| formula | space group | case | functional | calculated E_g [eV] | observed |
|---|---|---|---|---|---|
| 2H-tungsten(IV) selenide | - | uniaxial strain ∥ [0001]: -1% | DFT (LDA) | 0.79 | unstrained WSe2 (P63/mmc): band gap 1.23 eV |
| Cu2ZnGeTeS3 | Cm | - | DFT-HSE06 | 1.17 | - |
| LiGa2AsTe2 | #36 | - | DD-r2SCANH with spin-orbit coupling | 1.39 | - |
| CaCePt2As2 | #164 | - | DFT-HSE06 | 0.00 | - |